Calculated properties

Formula, Space group, System, Method, Theoretical smallest direct gap [eV], measured
B2NP, Amm2, -, PBE+D3(BJ), 1.255, -
RbSrLaMoO6, F-43m, -, HSE06@PBE, 3.688, -
scandium aluminum nitride (ScAl₂N₃), "P3m1, #156", on the lattice of GaAl2N3, GW (G0W0@PBE), 4.159, -
AlB2N2P, P3m1, +1.5% biaxial strain in the (0001) plane, PBE0, 3.046, -
Cu2InGaO4, P2/m, -, GW (G0W0@PBEsol), 1.935, -
hexagonal Li₃Sb, -, -, HSE06@PBE, 2.531, "Li3Sb (Fm-3m): smallest direct gap 3.1 eV (film, optical)"
potassium zinc antimonide (KZnSb), "P6̄m2, #187", +3% biaxial strain in the (0001) plane, PBE0, 1.792, -
SiS2, P3221, -, PW91, 2.545, -
SnGeO₄, "P321, #150", on the lattice of SnSiO4, HSE06@PBE, 4.098, -
H₂CdO₂, "P3̄m1, #164", -0.5% biaxial strain in the (0001) plane, LDA, 1.961, -
cadmium telluride (CdTe), -, "(110) facet, 4.6 Å film", HSE06@PBE, 2.677, "bulk CdTe (sphalerite, F-43m): band gap 1.5 eV (at Γ)"
zinc oxide (ZnO), -, "+2% biaxial strain in the (0001) plane, other dimensions held", PBEsol, 0.689, "unstrained ZnO (wurtzite, P63mc): band gap 3.37 eV (bulk)"
gallium phosphide (GaP), -, -, GW (G0W0@PBEsol), 2.735, smallest direct gap 2.9 eV (300 K)
tin hafnium sulfide (SnHfS₄), "P3̄m1, #164", on the lattice of SnPtS4, GW (G0W0@PBEsol), 2.221, -
GaAlN2, P-6m2, -, GW (G0W0@PBE), 3.516, -
cubic Rb₂Te, -, -, HSE06, 2.791, -